compound	symmetry	case	functional	remark	result	experimental value
monoclinic Co1 Sc5	C2/m	-	r2SCAN	-	energy above the convex hull 36 meV atom⁻¹; crystal binding energy relative to isolated atoms 4.21 eV atom⁻¹; DOS(EF) 0.77 per eV per atom; bare electronic specific heat coefficient γ 10.86 mJ/(mol K²); ρ 3.59 g/cc	-
tetragonal Nb1 Ti2 Zn1	I4/mmm	-	PBEsol+DMFT at 600 K with a fixed double counting	-	DMFT magnetic-ion character of the band-edge states (lesser of the two edge values, 0 if there is no gap or a broad band defines it) 0.00 %; electronic heat capacity coefficient by DMFT 13.52 mJ/(mol K²)	-
B2 ScRu	Pm3̄m	-	r2SCAN	-	energy above the convex hull 0.0 meV atom⁻¹; crystal binding energy relative to isolated atoms 5.72 eV atom⁻¹; DOS(EF) 0.76 per eV per atom; bare electronic specific heat coefficient γ 3.60 mJ/(mol K²); ρ 7.45 g/cc	density 7.4 g/cm³ (B2)
orthorhombic Al1 B4 Zr3	Pmmm	-	r2SCAN	-	energy above the convex hull 73 meV atom⁻¹; crystal binding energy relative to isolated atoms 6.54 eV atom⁻¹; DOS(EF) 0.26 per eV per atom; bare electronic specific heat coefficient γ 4.88 mJ/(mol K²); ρ 5.77 g/cc	-
monoclinic Hf1 Sb1 Se4	C2/m	-	r²SCAN+rVV10	-	energy above the convex hull 48 meV atom⁻¹; crystal binding energy relative to isolated atoms 4.23 eV atom⁻¹; DOS(EF) 0.33 per eV per atom; bare electronic specific heat coefficient γ 4.68 mJ/(mol K²); ρ 6.48 g/cc; formation energy with SOC -0.845 eV atom⁻¹	-
rhombohedral Fe8 Sc1 Y3	R3m	-	r2SCAN	-	energy above the convex hull 51 meV atom⁻¹; crystal binding energy relative to isolated atoms 4.48 eV atom⁻¹; DOS(EF) 1.07 per eV per atom; bare electronic specific heat coefficient γ 30.2 mJ/(mol K²); ρ 6.52 g/cc	-
rhombohedral Am3 Ce1 O8	R3̄m	-	r2SCAN	-	energy above the convex hull 7 meV atom⁻¹; crystal binding energy relative to isolated atoms 6.04 eV atom⁻¹; DOS(EF) 0.55 per eV per atom; bare electronic specific heat coefficient γ 15.6 mJ/(mol K²); ρ 10.54 g/cc; formation energy with SOC -3.333 eV atom⁻¹	-
tetragonal Al1 Ga1 Ru2	P4/mmm	-	r2SCAN	-	average linear CTE at 300 K 8.690 10⁻⁶/K; Grüneisen parameter at 300 K 2.039; molar heat capacity at constant pressure and 300 K 94.84 J/(mol K); entropy S at T = 298.15 K 113.68 J/(mol K)	-
tetragonal Ag1 Fe1 Zr2	P4/mmm	-	r2SCAN	-	energy above the convex hull 95 meV atom⁻¹; crystal binding energy relative to isolated atoms 4.78 eV atom⁻¹; DOS(EF) 0.84 per eV per atom; bare electronic specific heat coefficient γ 7.96 mJ/(mol K²); ρ 7.79 g/cc	-
ilmenite-type CuVO3	R-3	-	r²SCAN+rVV10, quasi-harmonic to first order, at constant pressure, with the electrons' part, if any	-	r2SCAN-calculated heat capacity Cp at 300 K 98.0 J/(mol K)	-
cubic Mo6 Pt1 Rh1	Pm3̄	-	PET-OMAD-S (machine-learned potential)	-	lowest zone-center optical phonon frequency (negative if imaginary) 95.41 cm^-1; average linear CTE at 300 K 7.584 10⁻⁶/K; Grüneisen parameter at 300 K 2.309; molar heat capacity at constant pressure and 300 K 192.32 J/(mol K); entropy S at T = 298.15 K 272.16 J/(mol K)	-
rhombohedral Se4 Sn3	R3̄m	-	r²SCAN+rVV10	-	energy above the convex hull 39 meV atom⁻¹; crystal binding energy relative to isolated atoms 3.45 eV atom⁻¹; DOS(EF) 0.35 per eV per atom; bare electronic specific heat coefficient γ 5.81 mJ/(mol K²); ρ 6.03 g/cc; formation energy with SOC -0.417 eV atom⁻¹	-
trigonal Ba2 O3 Sr1	P3̄m1	-	r2SCAN	-	entropy S at T = 298.15 K 198.84 J/(mol K)	-
rhombohedral Fe13 O14	R3̄	-	r²SCAN+U	-	energy above the convex hull 42 meV atom⁻¹; DOS(EF) 0.46 per eV per atom; bare electronic specific heat coefficient γ 29.2 mJ/(mol K²); ρ 5.66 g/cc	-
hexagonal Cu2 Ge1 Si1 Y2	P6̄m2	-	r2SCAN	-	energy above the convex hull 2 meV atom⁻¹; crystal binding energy relative to isolated atoms 4.85 eV atom⁻¹; DOS(EF) 0.35 per eV per atom; bare electronic specific heat coefficient γ 4.98 mJ/(mol K²); ρ 5.95 g/cc	-
trigonal Ag8 Cu1	P3̄1m	-	r2SCAN	-	energy above the convex hull 46 meV atom⁻¹; crystal binding energy relative to isolated atoms 2.94 eV atom⁻¹; DOS(EF) 0.26 per eV per atom; bare electronic specific heat coefficient γ 5.40 mJ/(mol K²); ρ 10.25 g/cc	-
A15 Nb₃Ga	Pm3̄n	double counting: fixed, bands: pbesol, kelvin: 600	PBEsol+DMFT at 600 K with a fixed double counting, paramagnetic	-	energy gap from paramagnetic DMFT 0.0 eV; DMFT mass renormalization 1.10; Sommerfeld constant per formula unit calculated within DMFT 18.5 mJ/(mol K²); maximum persistent local moment μ_loc (one Cartesian component, paramagnetic DMFT) 0.20 μB; max. local √⟨m_z²⟩ (DMFT) 1.73 μB	Nb3Ga (A15, Pm-3n): Sommerfeld coefficient 46 mJ/(mol K²); Nb3Ga (Pm-3n): band gap 0 eV (a metal, no gap)
Pd	-	(111) biaxial strain, ε = -0.75%	PBEsol+DMFT	-	Sommerfeld coefficient 6.642 mJ/(mol K²)	unstrained Pd (Fm-3m): Sommerfeld coefficient 9.87 mJ/(mol K²) (calorimetric, 99.999% pure)
orthorhombic Mn1 P1	Cmcm	-	PBEsol+DMFT	-	Sommerfeld coefficient 4.680 mJ/(mol K²)	Mn1 P1 (Pnma): Sommerfeld coefficient 8.3 mJ/(mol K²) (roughly)
Ni2IrSe6	C2/m	-	r²SCAN+rVV10	-	energy above the convex hull 21 meV atom⁻¹; crystal binding energy relative to isolated atoms 4.08 eV atom⁻¹; DOS(EF) 0.25 per eV per atom; bare electronic specific heat coefficient γ 5.22 mJ/(mol K²); ρ 7.72 g/cc; formation energy with SOC -0.347 eV atom⁻¹	-
tetragonal As1 Hf4 Ni1	I422	-	r2SCAN	-	energy above the convex hull 31 meV atom⁻¹; crystal binding energy relative to isolated atoms 6.11 eV atom⁻¹; DOS(EF) 1.04 per eV per atom; bare electronic specific heat coefficient γ 14.70 mJ/(mol K²); ρ 12.74 g/cc; formation energy with SOC -0.619 eV atom⁻¹	-
M'-LuTaO₄	P2/c	-	r2SCAN	-	average linear CTE at 300 K 9.726 10⁻⁶/K; Grüneisen parameter at 300 K 1.480; molar heat capacity at constant pressure and 300 K 114.78 J/(mol K); entropy S at T = 298.15 K 119.64 J/(mol K)	-
rhombohedral Ag1 Al4 Ni3(112̄0)	R3m	film thickness 4.1 Å	PBEsol+DMFT	doubtful: the cells may differ in a second way, such as a distortion that only some of them made, so their differences needn't come from the stated change	Sommerfeld coefficient 56.848 mJ/(mol K²)	-
V3W	Fm-3m	-	r2SCAN	-	energy above the convex hull 1 meV atom⁻¹; crystal binding energy relative to isolated atoms 5.54 eV atom⁻¹; DOS(EF) 1.20 per eV per atom; bare electronic specific heat coefficient γ 11.32 mJ/(mol K²); ρ 9.98 g/cc; formation energy with SOC -0.039 eV atom⁻¹	-